First-principles data

## AlInSbBi [Pmm2], -2.4% equibiaxial strain in (010), other strain components zero
vdW-DF2 results
computed Eg: 0.00 eV

## Y3Tl [Pm-3m], +1.5% biaxial strain in the (111) plane, other dimensions held
DFT (LDA) results
computed Eg: 0.00 eV

## SrWN3 [P1]
DFT-HSE06 results
computed Eg: 1.99 eV

## NaAlH4 [I41/a]
DFT-HSE06 results
computed Eg: 5.81 eV

## LiPt3 [Pm-3m]
DFT-HSE06 results
computed Eg: 0.00 eV

## Sr2CdPAs(100) surface [Cmc2_1], 8.7 Å thick
DFT-HSE06 results
computed Eg: 0.96 eV

## Ag2MgF8 [P2_1/c]
DFT-HSE06 results
computed Eg: 3.19 eV

## Ca2N2F [C2/c], -1% biaxial strain in the (001) plane
DFT-HSE06 results
computed Eg: 0.00 eV

## ZrPd2P2 [P-3m1]
DFT-HSE06 results
computed Eg: 0.00 eV

## dolomite-type barium titanium borate
DD-r²SCANH with spin-orbit coupling results
computed Eg: 5.58 eV

## CsNaLiP [R3m]
OFR2 results
computed Eg: 0.25 eV

## Cs2TiI3Cl3 [Fmm2]
DFT-HSE06 results
computed Eg: 1.91 eV

## ErBiW2O9 [Pnma], structure relaxed at the r²SCAN level
LC-ωPBE results
remark: 4f levels left out
computed Eg: 9.40 eV

## V2CSb [P63/mmc], +1.5% biaxial strain in the (0001) plane
HISS+SOC results
computed Eg: 0.00 eV

## AlSbO4 [Pnc2]
DFT-r2SCAN results
computed Eg: 2.86 eV

## Th2Al2C3 [Pnnm]
DFT-r2SCAN results
computed Eg: 0.00 eV

## Ca2InAlF8 [P2/m]
DFT-HSE06 results
computed Eg: 3.13 eV

## K2SeBr6 [P4/mnc]
DFT-HSE06 results
computed Eg: 2.47 eV

## HfTi3Si2C6 [P3m1], +1.6% uniaxial strain along [11-20]
B3PW91 results
computed Eg: 1.84 eV

## CsCeTeCl2 [Cmcm]
DFT-HSE06 results
computed Eg: 1.90 eV

## Ca2Cu3Ga [R-3m]
DFT-HSE06 results
computed Eg: 0.00 eV

## neodymium oxide fluoride [Pnma]
DFT-r2SCAN results
remark: 4f levels left out
computed Eg: 5.47 eV

## CN6O [Pnma]
TASK results
computed Eg: 4.35 eV

## Y2Ni2O7 [Fd-3m]
DFT-PBEsol results
computed Eg: 0.38 eV

## α-SnS [Pnma], on the r2SCAN+rVV10 structure
G₀W₀@r²SCAN results
computed Eg: 1.38 eV
experiment: band gap 1.01 eV (powder, diffuse reflectance spectroscopy)

## CsYSnBr6 [P312]
DFT-HSE06 results
computed Eg: 4.17 eV

## MgTi2O4 [Imma]
DFT-HSE06 results
computed Eg: 2.26 eV

## ThZrBi [I4/mmm]
DFT-PBEsol results
computed Eg: 0.00 eV

## Cd3Hg2ZnTe6 [Cm], +1.5% (001) biaxial strain
DFT-HSE06 results
computed Eg: 0.84 eV

## PbDyCuSe3 [Pnma]
DFT-HSE06 results
remark: 4f levels left out
computed Eg: 2.08 eV

## Cs2TbYS4 [P-3m1]
r²SCAN+rVV10 results
remark: 4f levels left out
computed Eg: 2.50 eV

## BaSrCd4In2Ga2 [Amm2]
DFT-HSE06 results
computed Eg: 0.00 eV